Calculated properties

With BEEF-vdW, we obtain for KHI2 (space group R-3m) a calculated bandgap of 3.72 eV.

Calculations on C3 Ge1 Zr4 (space group No. 194) with HSE06 yield a calculated bandgap of 0.00 eV.

With HSE06, we obtain for F5 In1 Mn1 (space group No. 71) a calculated bandgap of 4.07 eV.

Calculations on Br1 Cl2 Li6 N1 (space group No. 12) with HSE06 yield a calculated bandgap of 3.64 eV.

Calculations on Ge6 Hf1 Ni6 (space group No. 191) with HSE06 yield a calculated bandgap of 0.00 eV.

With HSE06, we obtain for Y6FeSi2S14 (space group P3) a calculated bandgap of 2.80 eV.

Calculations on SnSe2 (space group R-3m) with DD-RSH-CAM yield a calculated bandgap of 1.13 eV. As measured, SnSe2 (P-3m1) has a band gap of 1.31 eV (indirect absorption edge at 5-300 K).

Calculations on C₁₂H₁₂BiBr₃N₂ (space group No. 2) with HSE06 yield a calculated bandgap of 3.94 eV.

Calculations on Co1 Mn1 Se4 Zn2 (space group No. 111) with PBEsol (remark: doubtful) yield a calculated bandgap of 0.00 eV.

Calculations on In31IrTe16Se32 (space group Cm) with HSE06 yield a calculated bandgap of 1.64 eV.

With LDA (VWN), we obtain for As2 Na1 Rb1 Zn2 (space group No. 164) (remark: doubtful: the gap is so narrow that the bands may be crossed or inverted) a calculated bandgap of 0.12 eV.

Calculations on Cl6 Pb1 Tl1 U1 (space group No. 163) with HSE06 yield a calculated bandgap of 2.79 eV.

Calculations on Al1 Ba3 N3 (space group No. 2) with HSE06 yield a calculated bandgap of 2.27 eV.

With HSE06, we obtain for Sn2Si2CGe3 (space group Amm2) (-4.5% uniaxial strain along [001]) a calculated bandgap of 0.00 eV.

With r²SCAN, we obtain for Cd1 Te2 Zn1 (space group No. 115) ([110] axis strained by +3%, remaining dimensions unchanged) a calculated bandgap of 1.21 eV.

Calculations on Ca1 Mn1 Si1 (space group No. 129) with HSE06 yield a calculated bandgap of 0.41 eV.

Calculations on Cd1 Sb4 Te1 Tl4 (space group No. 160) (at the lattice parameters of CdTl₄Sb₄Se) with optB88-vdW yield a calculated bandgap of 0.00 eV.

With r²SCAN, we obtain for Ba2CaNbO6 (space group C2/m) (-3% uniaxial strain along [100]) a calculated bandgap of 0.00 eV.

Calculations on Ga1 In1 Rh1 (space group No. 62) with r²SCAN yield a calculated bandgap of 0.00 eV.

Calculations on Ti4V (space group P-1) with r²SCAN yield a calculated bandgap of 0.00 eV.

With PBEsol, we obtain for Ga1 Hf2 Zn3 (space group No. 25) a calculated bandgap of 0.00 eV.

Calculations on Cl2 O1 V1 (space group No. 12) with HSE06 yield a calculated bandgap of 1.68 eV.

Calculations on Li5ZnCu (space group C2) with HSE06 yield a calculated bandgap of 0.00 eV.

Calculations on Cl6 I1 P1 (space group No. 113) (under 8 GPa pressure) with HSE06+D3 yield a calculated bandgap of 3.74 eV.

Calculations on Hf1 O8 Si2 Th1 (space group No. 15) with HSE06 yield a calculated bandgap of 7.14 eV.

With TPSSh, we obtain for Br3 Sb1 (space group No. 2) a calculated bandgap of 2.77 eV.

With revM11, we obtain for Al4 As1 P2 Sb1 (space group No. 121) a calculated bandgap of 5.67 eV.

With HSE06, we obtain for Ti3Ru2Zn (space group P4/mmm) a calculated bandgap of 0.00 eV.

Calculations on LaPdGe2Si (space group I4mm) with HSE06 yield a calculated bandgap of 0.00 eV.

With LDA, we obtain for In2TaNbO8 (space group P2) a calculated bandgap of 3.42 eV.

With HSE06, we obtain for K1 O4 Rb2 Tc1 (space group No. 82) (under 5 GPa pressure) a calculated bandgap of 2.38 eV.

Calculations on the (112̄0) facet of Al2 Cu2 Pt1 (space group No. 156) (film 4.1 angstroms in thickness) with HSE06 yield a calculated bandgap of 0.00 eV.